Q: What does r2SCAN give for MoW6Ta3 (space group P21/m, No. 11)?
A: The atomic volume is 16.4 Å^3/atom.

Task: estimate the r²SCAN+rVV10 result for AlV2As3 (space group Cm, No. 8).
Answer: atomic volume 15.6 Å^3/atom

Task: estimate the r²SCAN+rVV10 result for Ag2NCl3 (space group C2/m, No. 12).
Answer: atomic volume 22.6 Å^3/atom

Task: estimate the Stillinger-Weber (force field) result for Zn4SSe3 (space group R3m, No. 160).
Answer: atomic volume 22.1 Å^3/atom

Task: estimate the r2SCAN result for PtRuBaO6 (space group P-31c, No. 163).
Answer: atomic volume 15.1 Å^3/atom

Task: estimate the PBEsol result for wurtzite GaSb.
Answer: atomic volume 28.5 Å^3/atom

Q: What does r²SCAN+rVV10 give for Zr3HfSe8 (space group R-3m, No. 166)?
A: The atomic volume is 26.2 Å^3/atom.

Task: estimate the r²SCAN+rVV10 result for SnAuBiTe3 (space group P21/m, No. 11).
Answer: atomic volume 30.8 Å^3/atom

Task: estimate the r²SCAN+rVV10 result for AgPtBa4 (space group C2/c, No. 15).
Answer: atomic volume 46.6 Å^3/atom

Q: What does r²SCAN+rVV10 give for Al4GaAs5 (space group I-4, No. 82)?
A: The atomic volume is 22.7 Å^3/atom.

Task: estimate the r2SCAN result for Cr6Ti6Ge3SiSb2 (space group P31m, No. 157).
Answer: atomic volume 15.9 Å^3/atom

Q: What does r²SCAN+rVV10 give for HfCs2Cl4F2 (space group C2/m, No. 12)?
A: The atomic volume is 27.0 Å^3/atom.

Q: What does LDA give for Be3Mo4B5 (space group P63/mmc, No. 194)?
A: The atomic volume is 8.8 Å^3/atom.

Task: estimate the PET-MAD-S 1.6 (machine-learned potential) result for orthorhombic perovskite GaLaO3.
Answer: atomic volume 11.8 Å^3/atom
As measured, it has a volume of 11.78 Å³/atom (diffraction).

Task: estimate the r2SCAN result for AlGeO3 (space group P-31m, No. 162) (P = 5 GPa).
Answer: atomic volume 11.3 Å^3/atom

Task: estimate the PBEsol result for VCoSi (space group F-43m).
Answer: atomic volume 12.8 Å^3/atom
In the lab, VCoSi (Pnma) shows a volume of 12.23 Å³/atom (293 K, diffraction).

Q: What does r²SCAN+rVV10 give for PdLa6Te2 (space group P-62m, No. 189)?
A: The atomic volume is 31.0 Å^3/atom.

Q: What does PBEsol give for Y2C electride ((10-10) plane strained biaxially by -0.75%)?
A: The atomic volume is 22.0 Å^3/atom.
In experiments on unstrained Y2C (R-3m), the volume is 22.71 Å³/atom (diffraction).

Q: What does PBEsol give for Al4CuPd2 (space group R-3m, No. 166)?
A: The atomic volume is 15.0 Å^3/atom.

Task: estimate the r2SCAN result for OsHfK2O6 (space group Fm-3m, No. 225).
Answer: atomic volume 12.7 Å^3/atom

Q: What does optB88-vdW give for SrB6 (space group Pm-3m)?
A: The atomic volume is 10.5 Å^3/atom.

Q: What does r2SCAN give for Co4Mo3NbSi4 (space group P1, No. 1)?
A: The atomic volume is 12.2 Å^3/atom.

Q: What does PET-OMat-S (machine-learned potential) give for Au2Ga (space group Fm-3m)?
A: The atomic volume is 19.5 Å^3/atom.
When Au2Ga (Cmc21) is measured, the volume is 16.81 Å³/atom (diffraction).

Task: estimate the r2SCAN result for AgCu3La2As4 (space group P-4m2, No. 115).
Answer: atomic volume 19.3 Å^3/atom